AlGaSr2S5 [Cmc21]
functional: r2SCAN
remark: without LO-TO splitting
highest-frequency Γ mode without LO–TO splitting: 424 1/cm

Co3P4O14 [P-1]
functional: r2SCAN+U
shear modulus μ: 28.3 GPa
E: 66.7 GPa
Poisson's ratio: 0.18
ρ: 3.31 g/cm3
bulk modulus of elasticity: 10.8 GPa
universal anisotropy index A^U: 10

wolframite-type scandium orthotantalate
functional: perturbation theory (r2SCAN)
electronic contribution to the dielectric constant as entered in AMSET: 4.7

GaCuCo2Sc4 [R-3m]
functional: r2SCAN
imaginary dielectric function ε_2 (interband only) at 3 eV: 11
imaginary dielectric function ε_2 (interband only) at 5 eV: 9.1

Cd2Be2STe3 [P3m1]
functional: HISS
calculated band gap E_g: 1.5 eV

Zn15Ru2Y2 [R-3m]
functional: r2SCAN
Zn–Zn nearest-neighbor distance: 2.51 Å
Ru–Ru nearest-neighbor distance: 2.55 Å
d_NN(Y–Ru): 2.99 Å

La2Ag3Sn6 [Cmcm]
functional: r2SCAN
Sn 5s electron count per atom (filled states): 1.5
E_F-referenced center of mass of the occupied Sn 5s partial DOS: -7.32 eV
Sn 5p electron count per atom (filled states): 2.8
E_F-referenced center of mass of the occupied Sn 5p partial DOS: -2.54 eV

rubidium beryllium borate fluoride [R-3c], holes
functional: r2SCAN + spin-orbit coupling
highest power factor normalised by the relaxation time at 300 K: 14 ×10¹⁰ W/(m K² s)
highest power factor normalised by the relaxation time at 600 K: 21 ×10¹⁰ W/(m K² s)
highest power factor normalised by the relaxation time at 900 K: 24 ×10¹⁰ W/(m K² s)

PmNd2Li3Se6 [C2/m]
functional: r2SCAN shifted to the HSE06 gap
remark: 4f levels left out
calculated E_onset − E_g: 0.99 eV
absorption threshold for vertical transitions at α = 10 μm⁻¹: 3.20 eV
linear absorption coefficient (direct transitions, 589 nm): 0.00 per μm
η_max of an ideal 0.5 μm thick solar cell (direct transitions only): 2.1 %

Ti3FeTe6 [R-3]
functional: r2SCAN
ω_p: 1.03 eV
rms band velocity at the Fermi level: 1.73 ×10⁵ m/s
ρλ: 91.7 ×10⁻¹⁶ Ω m²
plasma frequency along the direction where it is lowest: 0.97 eV
ω_p,max: 1.06 eV
product of bulk resistivity and mean free path (ρ_0λ) along the optimal axis: 84.3 ×10⁻¹⁶ Ω m²

Cs2MgZnAg2S4 [C222]
functional: HSE06
ρ: 4.194 g/cm3
nearest-neighbor distance averaged over all atoms: 2.629 Å
lattice parameter a: 6.148 Å
unit-cell parameter b: 14.16 Å
lattice parameter c: 6.362 Å
mean nearest-neighbour (NN) distance of magnesium for a coordination number of 4: 2.460 Å

Zn6Ca2Sr [P6/mmm]
functional: r2SCAN
electric field gradient V_zz at Sr: -3.07 ×10²¹ V/m²
Sr quadrupolar asymmetry parameter η_Q: 0.00
size of the Sr NMR quadrupolar coupling C_Q: 22.6 MHz
frequency of the uppermost Sr NQR line: 3.77 MHz
electric field gradient V_zz at Ca: -0.79 ×10²¹ V/m²
Ca quadrupolar asymmetry parameter η_Q: 0.00

LiTlCo2F8 [Cmmm]
functional: HSE06
magnitude of the largest Co magnetic moment within atomic spheres: 2.64 μB

Al4PtCa [Cmcm]
functional: r2SCAN
stiffness coefficient c44: 50.1 GPa
stiffness coefficient c55: 67.8 GPa
stiffness coefficient c66: 52.7 GPa

FeTl2BiO6 [P1], UUD spin structure
functional: AM05
calculated band gap E_g: 0.3 eV

Mg2PbZnTe4 [Cm]
functional: evGW@r2SCAN
calculated band gap E_g: 1.8 eV

Co3Ir [Pm-3m]
functional: r2SCAN + spin-orbit coupling
m_orb(Co) for M ∥ a: 0.082 μB
m_orb(Ir) for M ∥ a: 0.110 μB

Cu3Rh2 [R-3m], +1.5% equibiaxial strain in (0001), other strain components zero
functional: optB88-vdW
D(E) averaged from about 0.2 eV below to about 0.2 eV above E_F: 0.932 states/eV per atom

MnCsSbCl6 [P312]
functional: r2SCAN+U+rVV10
ΔE_hull: 59 meV per atom
ρ: 2.87 g/cm3
DFT+SOC formation energy: -1.489 eV/atom

GaAlIn4As4Sb2 [C2/m]
functional: PET-OMAD-S (machine-learned potential)
Hill shear modulus: 23.54 GPa
VRH Young's modulus: 62.78 GPa
maximum zone-centre phonon frequency ω_max of the modelled cell: 223.4 1/cm
alloy formation enthalpy from the P-3m1 parent compounds In2AlAs2Sb and In2GaAs2Sb: -1.019 meV per atom
Voigt-Reuss-Hill Poisson ratio ν_VRH: 0.334
aggregate compressional wave velocity V_P: 3.750 km s⁻¹

PtMgLa4 [F-43m]
functional: r2SCAN
remark: metallic, and in good metals electrons carry most of the heat
B/G: 2.43
speed of longitudinal sound waves: 3.20 km s⁻¹
v_t: 1.65 km s⁻¹
v_m: 1.85 km s⁻¹
Debye temperature: 173 K
lower limit of lattice thermal conductivity: 0.36 W m-1 K-1

melt-quenched amorphous S-As-Sb (24 at.% As and 7 at.% Sb, balance S)
functional: r2SCAN+rVV10
remark: a learned potential made the glass
harmonic c_V at 500 K: 0.493 J/g·K
harmonic c_V at 600 K: 0.499 J/g·K

GaInCu2S4 [I-4]
functional: r2SCANh
remark: without LO-TO splitting
highest-frequency Γ mode without LO–TO splitting: 347 1/cm

FeP3O9 [P-1]
functional: r2SCAN+U
atomic volume: 12 Å³ per atom
experiment: FeP3O9 (Cc): volume 12.08 Å³/atom (diffraction)

YbPt2Si2 [I4/mmm]
functional: N12
atomic volume: 16 Å³ per atom

Ag3CuF7 [Cc]
functional: r2SCAN+U
ΔE_hull: 45 meV per atom
ρ: 5.72 g/cm3

Al2Mg2Se5 [P-3m1], Mg monovacancy, Δμ at the growth limit of lowest defect ΔH_f
functional: r2SCAN+rVV10 with HSE06 band edges
defect formation energy with E_F halfway between the VBM and CBM: 1.16 eV

YAlS3 [Pnma]
functional: r2SCAN+rVV10
E_form: -1.8 eV/atom

Zr2ScCa3As6 [C2/m]
functional: r2SCAN
E_form: -1.4 eV/atom

Fe64MnSi63 [Pm-3m]
functional: r2SCAN
net magnetic moment μ: 0.0 μ_B/atom

PbFCl-type lanthanum oxide chloride, n-type conduction
functional: HSE06 + spin-orbit coupling
highest power factor normalised by the relaxation time at 300 K: 3.3 ×10¹⁰ W/(m K² s)
highest power factor normalised by the relaxation time at 600 K: 9.1 ×10¹⁰ W/(m K² s)
highest power factor normalised by the relaxation time at 900 K: 17 ×10¹⁰ W/(m K² s)

C7H4CoO2S [C2/c]
functional: r2SCAN+rVV10
Néel transition temperature: 48 K
T_ord (mean field): 323 K
Weiss temperature: -359 K
energy span of the magnon dispersion: 54 meV
speed of the fastest magnons: 26 km s⁻¹